| compound | symmetry | case | theory | result | observed |
|---|---|---|---|---|---|
| B20 MnSi | P213 | - | AM05 | formation energy -0.6 eV atom⁻¹ | formation enthalpy -14.48 kcal/mol (298 K) |
| AuSnBi2 | P4/nmm | - | r2SCAN+rVV10 | 5d-projected local density of states at the Fermi level per eV per gold atom 0.090; 5s-projected local density of states at the Fermi level per eV per tin atom 0.074; 5p-projected local density of states at the Fermi level per eV per tin atom 0.51; 6s-projected local density of states at the Fermi level per eV per bismuth atom 0.021; 6p-projected local density of states at the Fermi level per eV per bismuth atom 0.48 | - |
| dhcp Pd | P63/mmc | -1.6% uniaxial strain along [11-20] | LAK | V/N 16 Å³/atom | unstrained Pd (Fm-3m): volume 14.75 Å³/atom (diffraction) |
| Y5CuPb3 | P6_3/mcm | - | DFT-r2SCAN | V/N 27 Å³/atom | - |
| HfMo2O6 | P2_1/c | - | DFT-r2SCAN | formation energy -2.6 eV atom⁻¹ | - |
| Mg3ZnN | Pm-3m | - | DFT-r2SCAN | elastic constant C11 140 GPa; elastic constant C12 48.3 GPa; elastic constant C44 63.2 GPa | - |
| TlYZnS3 | Cmcm | - | DFT-r2SCAN | d_NN(Zn–S) 2.30 Å; d_NN(Y–S) 2.74 Å; d_NN(Tl–S) 3.32 Å | - |
| (CH3NH3)2NaRuCl6 | C2/m | - | r2SCAN+rVV10 shifted to the HSE06 gap | static index of refraction (electronic only) 1.75; optical permittivity ε_opt 3.06; refractive index n (λ = 589 nm) 1.81; Δn(λ → ∞) 0.040; birefringence at 589 nm 0.057; absorption threshold for vertical transitions at α = 1 μm⁻¹ 2.24 eV | - |
| HfSi2 | P6_222 | - | DFT-r2SCAN | formation energy -0.5 eV atom⁻¹ | - |
| Mn5Pd4Ga3 | P4/mmm | - | DFT-r2SCAN | energy relative to competing phases 52 meV atom⁻¹ | - |
| Li2MnCl5 | Cm | - | r2SCAN+U | V/N 23 Å³/atom | - |
| HgV2O6 | Amm2 | - | SOGGA | formation energy -1.8 eV atom⁻¹ | - |
| Ga2VO4 | P4_122 | temperature: 300, grain: 50 | Boltzmann equation in PET-OMat, on a structure that the potential relaxed and DFT didn't | average phonon linewidth-to-frequency ratio at room temperature from the Boltzmann transport equation with a machine-learned interatomic potential 1.13 %; relative weight of the Wigner coherence term in κ_lat at room temperature (BTE with an ML interatomic potential) 2.90 %; four-phonon scattering fraction for heat-carrying phonons at room temperature (BTE, MLIP) 2.6 %; phonon mean-free-path at a normalised accumulated thermal conductivity of 0.5 at room temperature (Peierls–Boltzmann equation, ML interatomic potential) 131.2 nm | - |
| Hf3Rh5/GaN(0001) Schottky contact | - | - | DFT-r2SCAN | specific interface energy γ_i 1.69 J/m2 | - |
| La3In4Ga2 | C2/m | - | DFT-r2SCAN | elastic constant C11 96.1 GPa; elastic constant C12 43.8 GPa; elastic constant C13 26.4 GPa; elastic constant C22 130 GPa; elastic constant C23 27.9 GPa; elastic constant C33 122 GPa | - |
| L12 TiRh3 | - | Pd substituting for Rh, 1 of 24 replaced | DFT-HSE06 | density of states N(E) averaged over approximately E_F ± 0.4 eV 0.564 states/eV per atom | - |
| ordered Mg0.5Hg0.5Te | Pmn2_1 | - | AM05 | formation energy -0.4 eV atom⁻¹ | - |
| β-GeSe2 | P21/c | As on Ge's site, site 4e at 0.16 0.5 0.3 | r2SCAN+rVV10 with HSE06 band edges | photoluminescence linewidth at room temperature for recombination of a valence-band hole with the defect in charge state -1 0.33 eV | - |
| MgIn2Ga4 | Cmmm | - | DFT-r2SCAN | reflectance at a wavelength of 450 nm 87 %; reflectance at a wavelength of 550 nm 86 %; reflectance at a wavelength of 633 nm 87 %; reflectance at a wavelength of 650 nm 87 % | - |
| Ca8Zn3CoSi8O28 | P-4 | - | r2SCAN+U | elastic constant C11 185 GPa; elastic constant C12 65.7 GPa; elastic constant C13 56.7 GPa; elastic constant C33 165 GPa; elastic constant C44 26.8 GPa; elastic constant C66 31.2 GPa | - |
| Li2CaAg2As2 | R-3m | - | DFT-PBEsol | density of states N(E) averaged over approximately E_F ± 0.2 eV 0.132 states/eV per atom | - |
| LiTmTa5 | P4mm | - | DFT-r2SCAN | V/N 20 Å³/atom | - |
| TiAs | P63/mmc | +1.5% uniaxial strain along [11-20] | DFT-HSE06 | density of states N(E) averaged over approximately E_F ± 0.2 eV 0.317 states/eV per atom; ΔE vs. the undeformed cell 1.393 meV atom⁻¹; axial stress under uniaxial loading (tensile positive) 2.026 GPa | - |
| Nb11W5 | Pm-3m | - | DFT-r2SCAN | bulk modulus 214 GPa | - |
| Hf2VPt | P4/mmm | (110)-oriented surface, t_film = 6.9 Å | DFT-r2SCAN | average nearest-neighbor distance 2.794 Å; separation of the film's two opposite outermost atomic planes 4.698 Å; minimum interatomic distance 2.737 Å | - |
| CeInCl4 | C2/c | - | DFT-HSE06 | theoretical lowest direct bandgap 4.14 eV | - |
| BaTe2(101) deposited on InP(110) | - | - | r2SCAN+rVV10 with HSE06 band edges | VBO (BaTe2 relative to InP) 0.433 eV; CBO (BaTe2 relative to InP) 0.131 eV | - |
| Al4SnS7 | Pmn2_1 | - | DFT-r2SCAN | Al-projected ⟨ω_ph⟩ 329 cm^-1; Sn-projected ⟨ω_ph⟩ 85 cm^-1; S-projected ⟨ω_ph⟩ 251 cm^-1 | - |
| ZnWN2 | P63/mmc | - | DFT-r2SCAN | bulk-to-shear modulus ratio 2.30; longitudinal wave velocity 6.25 km s⁻¹; transverse sound velocity 3.28 km s⁻¹; Debye-averaged speed of sound 3.67 km s⁻¹; Debye temperature T_D 510 K; minimum phonon thermal conductivity 1.6 W/m·K | - |
| La3YSc4O12 | Pm | p-type conduction | r2SCAN + spin-orbit coupling | Seebeck coefficient α for a doping density of 1e+18/cm³ at 900 K 846 μV/K; Seebeck coefficient α for a doping density of 1e+19/cm³ at 900 K 648 μV/K; Seebeck coefficient α for a doping density of 1e+20/cm³ at 900 K 450 μV/K; Seebeck coefficient α for a doping density of 1e+21/cm³ at 900 K 253 μV/K | - |
| Ba2Ru2Ga5 | P4/mmm | - | DFT-r2SCAN | unscreened Drude ħω_p 3.26 eV; lowest principal unscreened plasma frequency 1.90 eV; first (lowest) plasmon energy 11.76 eV; solar absorptance at zero transmittance 63 %; daylight transmittance of a 10 nm film 40 %; spectral width of the indefinite-permittivity range 0.00 eV | - |
| Cs4NiPdSbP3 | Amm2 | temperature: 300 | DFT-r2SCAN | c-axis lattice thermal conductivity at room temperature from the Boltzmann transport equation with r2SCAN 0.19 W/m·K | - |